Computed values

WC predicts that YZrSnC (space group P-3m1) (on the lattice of ScZrSnC) has a density of states within about 0.2 eV of the Fermi level of 0.355 states/eV per atom.
AM05 gives tetragonal BaScIn2 (space group P4/mmm) a density of states within about 0.2 eV of the Fermi level of 0.763 states/eV per atom and a mean Fermi velocity of 3.818 10⁵ m/s.
HSE06 gives Sc3BC3 (space group P4/mmm) a density of states within about 0.2 eV of the Fermi level of 0.159 states/eV per atom.
PBEsol gives Cr3Si-type Nb3Si (under biaxial strain of -2.25% in the (001) plane, other dimensions fixed) a density of states within about 0.2 eV of the Fermi level of 1.194 states/eV per atom, an energy relative to the unstrained cell of 26.76 meV/atom and a mean in-plane stress, positive in tension of -11.80 GPa.
PBEsol predicts that hexagonal La2PdCuGe2 (space group P-6m2) has a density of states within about 0.2 eV of the Fermi level of 0.653 states/eV per atom, a shear modulus (Hill average) of 36.09 GPa, a Young's modulus (Hill average) of 95.27 GPa, an elastic constant C11 of 157.2 GPa, an elastic constant C12 of 84.81 GPa and an elastic constant C13 of 61.04 GPa.
LAK gives TiWAl6 (space group C2/m) (+0.5% uniaxial strain along [100]) a density of states within about 0.2 eV of the Fermi level of 0.179 states/eV per atom.
LAK gives δ-AuSn (space group P63/mmc) (+1% (0001) biaxial strain) a density of states within about 0.2 eV of the Fermi level of 0.332 states/eV per atom, a mean Fermi velocity of 11.86 10⁵ m/s, an energy relative to the unstrained cell of 1.301 meV/atom and a mean in-plane stress, positive in tension of 0.841 GPa.
HISS gives an orthorhombic Zr6N2O(0 0 1) slab (space group Pnnm) (film thickness 19.5 Å) a density of states within about 0.2 eV of the Fermi level of 0.411 states/eV per atom.
r2SCAN+D3(BJ)-ATM predicts that tetragonal BaIr2Sn2 (space group P4/nmm) has a density of states within about 0.2 eV of the Fermi level of 0.548 states/eV per atom.
MS2 predicts that CsCl-type RhZr has a density of states within about 0.2 eV of the Fermi level of 0.951 states/eV per atom and a mean Fermi velocity of 5.513 10⁵ m/s.
LDA gives B5N3Sb2 (space group Imm2) a density of states within about 0.2 eV of the Fermi level of 0.149 states/eV per atom.
LDA predicts that CoAg (space group P4/nmm) has a density of states within about 0.2 eV of the Fermi level of 0.743 states/eV per atom, a mean Fermi velocity of 3.526 10⁵ m/s, a spin polarisation near the Fermi level of -51.76 %, a shear modulus (Hill average) of 60.46 GPa, a Young's modulus (Hill average) of 162.3 GPa and an elastic constant C11 of 265.1 GPa.
PBEsol predicts that tetragonal Sc2CoPb (space group P4/mmm) (remark: doubtful) has a density of states within about 0.2 eV of the Fermi level of 0.648 states/eV per atom and a largest spin moment on one atom of 0.640 μB.
AM05 gives orthorhombic In2Al2N3As (space group Pmm2) a density of states within about 0.2 eV of the Fermi level of 0.116 states/eV per atom.
r²SCAN predicts that tetragonal Ca2Cu3AlGa4 (space group P-4m2) has a density of states within about 0.2 eV of the Fermi level of 0.394 states/eV per atom.
HSE06 predicts that monoclinic WP2 (space group C2/m) has a density of states within about 0.2 eV of the Fermi level of 0.189 states/eV per atom.
r²SCAN predicts that tetragonal YPt5As (space group P4/mmm) has a density of states within about 0.2 eV of the Fermi level of 0.274 states/eV per atom, a shear modulus (Hill average) of 60.45 GPa, a Young's modulus (Hill average) of 164.1 GPa, an elastic constant C11 of 261.3 GPa, an elastic constant C12 of 178.9 GPa and an elastic constant C13 of 139.7 GPa.
HSE03 predicts that cubic VMo (space group Fd-3m) has a density of states within about 0.2 eV of the Fermi level of 0.763 states/eV per atom and a mean Fermi velocity of 5.867 10⁵ m/s.
LDA gives rhombohedral La4Zn2Al (space group R-3m) a density of states within about 0.2 eV of the Fermi level of 0.982 states/eV per atom.
HSE06 predicts that tetragonal BaPbTa2Se6 (space group P4/mmm) (remark: doubtful) has a density of states within about 0.2 eV of the Fermi level of 0.271 states/eV per atom.
vdW-DF-cx gives a (110) film of La2AuGe (about 10 Å thick (on the ordered crystal's own axes), with Lu for the outermost La) a density of states within about 0.2 eV of the Fermi level of 0.907 states/eV per atom.
PBEsol gives L10 CoPt (space group P4/mmm) (+1% uniaxial strain along [001]) a density of states within about 0.2 eV of the Fermi level of 1.069 states/eV per atom, a mean Fermi velocity of 3.894 10⁵ m/s, a spin polarisation near the Fermi level of -62.09 %, a largest spin moment on one atom of 1.842 μB, an energy relative to the unstrained cell of 0.793 meV/atom and a uniaxial stress, positive in tension of 2.423 GPa. As measured, CoPt (P4/mmm) has an ordered moment of 1.7 μB (for Co, on a powder).
SCAN predicts that rhombohedral GeTe (space group R-3m) has a density of states within about 0.2 eV of the Fermi level of 0.054 states/eV per atom.
PBEsol gives FeCu2Co2Pt4 (space group Cm) a density of states within about 0.2 eV of the Fermi level of 0.883 states/eV per atom, a spin polarisation near the Fermi level of -56.91 % and a largest spin moment on one atom of 2.908 μB.
LDA gives a rhombohedral Hf2AsP(10-10) slab (space group R-3m) (film thickness 6.4 Å) a density of states within about 0.2 eV of the Fermi level of 0.530 states/eV per atom.
r2SCAN+rVV10 predicts that Cd2Sn2Se3Te (space group Amm2) (on the lattice of Pb2Sn2Se3Te) has a density of states within about 0.2 eV of the Fermi level of 0.125 states/eV per atom.
HSE06 predicts that rhombohedral HgGeSb2 (space group R-3m) has a density of states within about 0.2 eV of the Fermi level of 0.432 states/eV per atom and a mean Fermi velocity of 10.85 10⁵ m/s.
rVV10 predicts that trigonal PbZn2SeTe2 (space group P3m1) has a density of states within about 0.2 eV of the Fermi level of 0.214 states/eV per atom.
PBEsol gives orthorhombic Ba2CuNiGe6 (space group Amm2) a density of states within about 0.2 eV of the Fermi level of 0.316 states/eV per atom, a shear modulus (Hill average) of 46.44 GPa, a Young's modulus (Hill average) of 115.4 GPa, a Poisson's ratio (Hill average) of 0.243, a longitudinal speed of sound in a polycrystal of 4.453 km/s and a transverse speed of sound in a polycrystal of 2.596 km/s.
OFR2 gives Cu3BiTe4 (space group I-42m) a density of states within about 0.2 eV of the Fermi level of 0.594 states/eV per atom.
PBEsol predicts that monoclinic TaTiW4 (space group C2/m) has a density of states within about 0.2 eV of the Fermi level of 0.659 states/eV per atom.
MS1 predicts that orthorhombic Ca2IrCuN2 (space group Pmmm) has a density of states within about 0.2 eV of the Fermi level of 0.288 states/eV per atom.